DFT results

WVN (space group P4/nmm) by PBEsol → elastic stiffness constant C33 529.2 GPa, elastic stiffness constant C44 116.1 GPa, polarization-averaged intraband plasma energy 6.395 eV, basal-plane Drude plasma energy ħω_p 7.630 eV, ħω_p,c 2.501 eV, orientationally averaged ρλ figure of merit 8.276 10⁻¹⁶ Ω m²
CdCo2Ge (space group Fm-3m) by PET-OMat-S (machine-learned potential) → volume 13.6 Å^3/atom
Cu2ScInO4 (space group R-3m) by r²SCAN → ρ 5.52 g/cm^3, formation energy with respect to competing phases 17 meV atom⁻¹, E_coh 5.15 eV per atom
Ba3SrTe4 (space group Pm-3m), +2% uniaxial strain along [110] by revPBE+D3(BJ) → mean electronic dielectric constant ε∞ 6.008, directionally averaged long-wavelength refractive index 2.451
Th2IrC2 (space group I4/mmm) by vdW-DF3-opt2 → volume 17.9 Å^3/atom
Li2CaRh (space group Fm-3m) by r2SCAN, for the best-conducting or the mean polarisation → photon energy for an interband contribution of 1 to the imaginary permittivity (light polarized along the best-conducting direction or polarization-averaged) 0.42 eV
BaH(BH4) (space group R3m) by r²SCAN → maximum longitudinal piezoelectric stress coefficient e 0.78 C/m2, maximum longitudinal piezoelectric strain coefficient d 78.7 pC/N, highest longitudinal piezoelectric g coefficient 538.5 mV m/N, orientation-optimized shear piezoelectric coefficient 82.8 pC/N, dh 30.5 pC/N, max. k_t² 26.8 %
tetragonal BaO2 (space group I4/mmm), +1.2% biaxial strain in the (001) plane by PBEsol → lowest ω_opt(Γ) (< 0 if imaginary) 132.4 cm⁻¹
ZrTe2 (space group P-3m1), two-dimensional crystal, 2 layers by LDA → energy of cleavage 0.37 J/m2
CdPbSSe(11-20) slab (space group R3m), 8.1 Å film by HSE06@PBE → surface IP 5.29 eV
Ca4TiN4 (space group P-1) by r²SCAN → calculated EP at the smallest direct gap 0.08 eV
BaRu3Sn6 (space group Cmcm) by r²SCAN → ρ 8.00 g/cm^3, formation energy with respect to competing phases -4 meV atom⁻¹, E_coh 4.36 eV per atom, electronic density of states at the Fermi level N(EF) 0.41 per eV per atom
NaCl-type ScSb, +0.5% biaxial strain in the (110) plane by PBE → volume 25.5 Å^3/atom; vs experiment: unstrained ScSb (Fm-3m): volume = 25.05 Å³/atom (diffraction)
K2LiVS4 (space group Fddd) by PBE → volume 26.9 Å^3/atom
NiIrB (space group Fdd2) by PBE → ρ 12.78 g/cm^3, formation energy with respect to competing phases 1 meV atom⁻¹, E_coh 6.33 eV per atom, electronic density of states at the Fermi level N(EF) 0.65 per eV per atom
Sr2OsO5 (space group C2/m) by r²SCAN → largest atomic magnetic moment 0.76 Bohr magnetons, saturation magnetisation μ_0M_s 0.00 T, min(E_non-FM) − EFM -98 meV per magnetic atom